1. Mg2Ga2Te5 [P-3m1]: r²SCAN+rVV10 electron mass (in the ab plane) 0.11 m_e, electron mass (along c) 0.19 m_e
2. La3CoSn [P-1]: r²SCAN bulk modulus 44 GPa
3. TlHg2InBr4 [P1]: r²SCAN+rVV10 mean Bader basin volume (Tl) 31.7 Å³, mean Bader basin volume (Hg) 36.1 Å³, mean Bader basin volume (In) 18.1 Å³, mean Bader basin volume (Br) 36.3 Å³
4. Cs3Ag2I7 [I4/mmm]: r²SCAN+rVV10 mean interband ε2 from 800 to 2500 nm 5.6
5. Zr3TiPd2 [Cmmm]: r²SCAN states at the Fermi level per eV per atom of its element (Zr 4d) 0.93, states at the Fermi level per eV per atom of its element (Ti 3d) 0.62, states at the Fermi level per eV per atom of its element (Pd 4d) 0.25
6. C14H18BrNOS [P21]: r²SCAN+rVV10 energy of formation -0.12 eV per atom
7. NaSbO3/BiAl0.5Sc0.5O3 on LaAl0.5Sc0.5O3(001): a dielectric-dependent hybrid with spin–orbit coupling hole barrier from the first layer into the second -1.61 eV, computed first layer's gap 3.17 eV, computed second layer's gap 3.11 eV
8. MgAg(111) grown on CoAsS(010): r²SCAN+rVV10 shortest distance across 2.33 Å, interface dipole -1.68 eV
9. MoSi2(001)/AlSb(110) contact: r²SCAN+rVV10 with HSE06 band edges (remark: this method failed a lab check: a barrier's change between two metals on one substrate) electron barrier 1.18 eV, hole barrier 0.37 eV
10. (1 1 0) Zr(C2O4)(OH)2 surface [C2/c], O-terminated, with CH beneath, from the bulk band edges: r²SCAN surface electron affinity 2.49 eV
11. C20H16N2O [P-1]: r²SCAN+rVV10 shifted to the HSE06 gap onset of direct absorption at 1 per μm 3.85 eV, computed onset above band gap 0.05 eV, onset of direct absorption at 10 per μm 4.15 eV, direct absorption at 589 nm 0.00 per μm, efficiency of an ideal solar cell 0.5 μm thick by direct absorption 0.2 %
12. InTe [Cm]: vdW-DF3-opt2 volume 35.8 Å³ per atom [measured: InTe (Fm-3m): volume 29.22 Å³/atom (diffraction)]